Within r²SCAN, CoFePd4 (space group #12) is found to have a G of 61.2 GPa, an elastic modulus of 165 GPa, a negative ratio of transverse to axial strain of 0.35, a density of 10.7 g/cm^3, an incompressibility K of 180 GPa and an AU of 1.9.

MgPtZn (space group #74) was studied in r²SCAN, where its G equals 59.7 GPa, its elastic modulus equals 155 GPa, its negative ratio of transverse to axial strain equals 0.30, its density equals 9.81 g/cm^3, its incompressibility K equals 127 GPa and its AU equals 0.71.

Within r²SCAN, SrPd(SO4)2 (space group R-3) is found to have a G of 35.2 GPa, an elastic modulus of 90.0 GPa, a negative ratio of transverse to axial strain of 0.28, a density of 4.37 g/cm^3, an incompressibility K of 65.5 GPa and an AU of 0.82.

Within r²SCAN, BPd6SiSr2 (space group #166) is found to have a G of 34.8 GPa, an elastic modulus of 94.6 GPa, a negative ratio of transverse to axial strain of 0.36, a density of 7.82 g/cm^3, an incompressibility K of 112 GPa and an AU of 0.59.

Within r2SCAN+rVV10, SrPdSb (space group P-6m2) is found to have a G of 25.3 GPa, an elastic modulus of 66.6 GPa, a negative ratio of transverse to axial strain of 0.32, a density of 6.53 g/cm^3, an incompressibility K of 53.1 GPa and an AU of 0.59.

InSr (space group #63) was studied in r²SCAN, where its G equals 19.2 GPa, its elastic modulus equals 47.0 GPa, its negative ratio of transverse to axial strain equals 0.23, its density equals 4.75 g/cm^3, its incompressibility K equals 27.4 GPa and its AU equals 1.3.

HfIr4La2Si3 (space group #115) was studied in r²SCAN, where its G equals 67.5 GPa, its elastic modulus equals 179 GPa, its negative ratio of transverse to axial strain equals 0.32, its density equals 11.7 g/cm^3, its incompressibility K equals 167 GPa and its AU equals 0.12.

Within r2SCAN+rVV10, Sr2N (strontium subnitride) (space group #166) is found to have a G of 11.2 GPa, an elastic modulus of 29.7 GPa, a negative ratio of transverse to axial strain of 0.32, a density of 3.57 g/cm^3, an incompressibility K of 26.8 GPa and an AU of 13. When it is measured, the density is 3.547 g/cm³ (X-ray) and the bulk modulus is 33 GPa (synchrotron powder XRD in a diamond-anvil cell at room temperature).

CoGaHfRu (space group #216) was studied in r²SCAN, where its G equals 106 GPa, its elastic modulus equals 271 GPa, its negative ratio of transverse to axial strain equals 0.28, its density equals 11.9 g/cm^3, its incompressibility K equals 207 GPa and its AU equals 0.00.

Within r2SCAN+rVV10, C24H23BrO3 (space group #1) is found to have a G of 4.1 GPa, an elastic modulus of 11.0 GPa, a negative ratio of transverse to axial strain of 0.34, a density of 1.50 g/cm^3, an incompressibility K of 11.2 GPa and an AU of 2.8.

Within r²SCAN, CuSbSe (space group #31) is found to have a G of 22.0 GPa, an elastic modulus of 59.8 GPa, a negative ratio of transverse to axial strain of 0.36, a density of 6.84 g/cm^3, an incompressibility K of 72.2 GPa and an AU of 0.35.

Within r²SCAN, MnGaAl (space group P42/mmc) is found to have a G of 68.7 GPa, an elastic modulus of 165 GPa, a negative ratio of transverse to axial strain of 0.20, a density of 5.15 g/cm^3, an incompressibility K of 88.6 GPa and an AU of 1.5.

Ba2Au6Si3 (space group P-62m) was studied in r²SCAN, where its G equals 20.9 GPa, its elastic modulus equals 57.6 GPa, its negative ratio of transverse to axial strain equals 0.37, its density equals 10.5 g/cm^3, its incompressibility K equals 75.8 GPa and its AU equals 1.8.

Within r²SCAN, MnN6Ti5 (space group #12) is found to have a G of 181 GPa, an elastic modulus of 444 GPa, a negative ratio of transverse to axial strain of 0.23, a density of 5.47 g/cm^3, an incompressibility K of 272 GPa and an AU of 0.01.

Within r²SCAN, GaIrMnTa (space group #216) is found to have a G of 126 GPa, an elastic modulus of 324 GPa, a negative ratio of transverse to axial strain of 0.29, a density of 14.7 g/cm^3, an incompressibility K of 255 GPa and an AU of 0.09.

BaNi4P4Sc (space group #123) was studied in r²SCAN, where its G equals 52.7 GPa, its elastic modulus equals 136 GPa, its negative ratio of transverse to axial strain equals 0.29, its density equals 5.78 g/cm^3, its incompressibility K equals 109 GPa and its AU equals 0.57.

GaIrPdSnSr (space group #129) was studied in r²SCAN, where its G equals 26.3 GPa, its elastic modulus equals 72.7 GPa, its negative ratio of transverse to axial strain equals 0.38, its density equals 9.07 g/cm^3, its incompressibility K equals 101 GPa and its AU equals 0.40.

Within r²SCAN, CaCo6As4 (space group P-6m2) is found to have a G of 82.8 GPa, an elastic modulus of 206 GPa, a negative ratio of transverse to axial strain of 0.24, a density of 7.88 g/cm^3, an incompressibility K of 133 GPa and an AU of 0.05.

CoNiZn2 (space group I4/mmm) was studied in r²SCAN, where its G equals 59.4 GPa, its elastic modulus equals 158 GPa, its negative ratio of transverse to axial strain equals 0.33, its density equals 8.65 g/cm^3, its incompressibility K equals 153 GPa and its AU equals 4.2.

Within r²SCAN, YbAl3(BO3)4 (YbAB) (space group #155) is found to have a G of 82.5 GPa, an elastic modulus of 218 GPa, a negative ratio of transverse to axial strain of 0.32, a density of 4.55 g/cm^3, an incompressibility K of 196 GPa and an AU of 1.3. Experiment gives it a density of 4.574 g/cm³.

Within r²SCAN, YMnNiGe2 (space group I-4m2) is found to have a G of 56.8 GPa, an elastic modulus of 146 GPa, a negative ratio of transverse to axial strain of 0.28, a density of 6.83 g/cm^3, an incompressibility K of 111 GPa and an AU of 0.05.

La3OZr (space group #221) was studied in r2SCAN+rVV10, where its G equals 30.4 GPa, its elastic modulus equals 79.1 GPa, its negative ratio of transverse to axial strain equals 0.30, its density equals 6.69 g/cm^3, its incompressibility K equals 66.0 GPa and its AU equals 0.12.

Ba2InSr (space group #123) was studied in r²SCAN, where its G equals 9.0 GPa, its elastic modulus equals 22.4 GPa, its negative ratio of transverse to axial strain equals 0.24, its density equals 3.94 g/cm^3, its incompressibility K equals 13.9 GPa and its AU equals 0.79.

Within r2SCAN+rVV10, GaInMnS4 (space group #160) is found to have a G of 20.8 GPa, an elastic modulus of 54.5 GPa, a negative ratio of transverse to axial strain of 0.31, a density of 4.04 g/cm^3, an incompressibility K of 46.5 GPa and an AU of 0.46.